1. Li4AgCl5 [I4/mmm]: r2SCAN+rVV10 (remark: or more) hole mass in the heaviest direction 50 mₑ
2. cubic boron arsenide [F-43m, No. 216], pressurized to 3 GPa: GFN1-xTB (tight binding) computed smallest direct gap 3.554 eV [measured: BAs (zinc blende, F-43m) at ambient pressure: smallest direct gap 4.12 eV (300 K, spectroscopic ellipsometry)]
3. Ga3Al2SiSb4 [P1, No. 1]: r2SCAN energy of formation -0.07 eV per atom
4. shandite (Ni3Pb2S2): PET-OMAD-S (machine-learned potential) volume 17.3 Å³ per atom [measured: volume 17.51 Å³/atom (diffraction)]
5. CdAlGaS4 [P2, No. 3], [100] axis strained uniaxially by +1%: HSE06@PBE computed smallest direct gap 3.383 eV
6. HgInAlS4 [I-4, No. 82]: an optimally tuned hybrid (PBE-based, with a spin-orbit correction) computed excess of the least direct gap over the band gap, by the optimally tuned hybrid 0.00 eV
7. TaNbN2 [P-6m2, No. 187]: PBEsol volume 10.7 Å³ per atom
8. rock-salt strontium sulfide [Fm-3m, No. 225]: PBE energy of formation -2.17 eV per atom [measured: formation enthalpy -473 kJ/mol (298 K, thermochemical tables)]